Computed values

Task: estimate the LDA result for F1 Li1 in F-43m.
Answer: static dielectric constant ε0 4.1
In the lab, F1 Li1 (Fm-3m) shows a static permittivity of 9 (298 K).

Task: estimate the r2SCAN result for Hf1 N2 S1 Zr1 in P3m1.
Answer: crystal density 7.60 g/cm3, E_hull (compound itself excluded from the hull) 14 meV per atom and cohesive energy 6.89 eV atom⁻¹

Task: estimate the PW91 result for the (10-11) face of Al4 Co1 in R-3m (4.9 Å thin film).
Answer: density of states within about 0.2 eV of the Fermi energy 0.523 states/eV per atom, spin polarization near the Fermi level -1.48 % and largest atomic spin magnetic moment 0.902 μ_B

Q: What does PBEsol give for C1 Ta1 W1 in R3m?
A: The lowest optical phonon frequency at Γ (imaginary shown as negative) is 136.2 cm⁻¹, the ρph(300 K) in the ab plane is 17.68 micro-ohm cm, the phonon-induced electrical resistivity in the c direction at 300 K is 20.15 micro-ohm cm, the λe-ph is 0.517 and the mean free path of electrons at 300 K is 5.333 nm.

Q: What does G0W0 from r²SCAN give for Li2 Mg1 O4 Zr1 in I-4m2?
A: The G0W0-corrected r2SCAN minimum direct band gap is 5.89 eV and the lowest direct bandgap relative to the fundamental bandgap (one-shot GW from r2SCAN) is 0.25 eV.

Task: estimate the r²SCAN+rVV10 result for H4 Mg1 Na2 in Cmce.
Answer: total magnetic moment per atom 0.00 μB per atom

Q: What does HSE06 give for Hg1 In2 S4 in Fd-3m?
A: The calculated smallest valence-to-conduction band separation at the same k-point is 1.70 eV.
As measured, it has a smallest direct gap of 1.75 eV (optical reflection).

Task: estimate the r2SCAN result for SrSn2Si2 in P-3m1.
Answer: E_form -0.11 eV atom⁻¹